Calculated properties

Sr2Ni4SbAs3 (No. 115) by r²SCAN -> calculated energy gap 0.0 eV
Ta2CdCl6 (No. 12) by SOGGA -> calculated energy gap 0.0 eV
Ag2In2STe3 (No. 5), at 6 GPa by GGA-PBEsol -> calculated energy gap 0.7 eV
ScInO3 (No. 148) by HSE -> calculated energy gap 4.9 eV
ZrGeTeSe3 (No. 36) by r2SCAN+rVV10 -> calculated energy gap 0.6 eV
ScMgZr2C (No. 123) by r²SCAN -> calculated energy gap 0.0 eV
BiMoO4F (C2/m) by GW (G0W0 from r2SCAN) -> calculated energy gap 5.5 eV
PrCrB4 (Pbam) by HSE (remark: 4f levels left out) -> calculated energy gap 0.0 eV
Tl6MgI2Br6 (No. 225) by HSE -> calculated energy gap 3.1 eV
PaTeI2 (No. 8) by r2SCAN+rVV10 -> calculated energy gap 0.4 eV
ferroelectric LiNbO3 (R3c), -1% biaxial strain in the (11-20) plane by GW (G0W0 from HSE06) -> calculated energy gap 5.7 eV [experiment: unstrained LiNbO3 (R3c): optical gap 3.81 eV (optical absorption)]
RbKGeSeS2 (No. 12) by HSE -> calculated energy gap 2.9 eV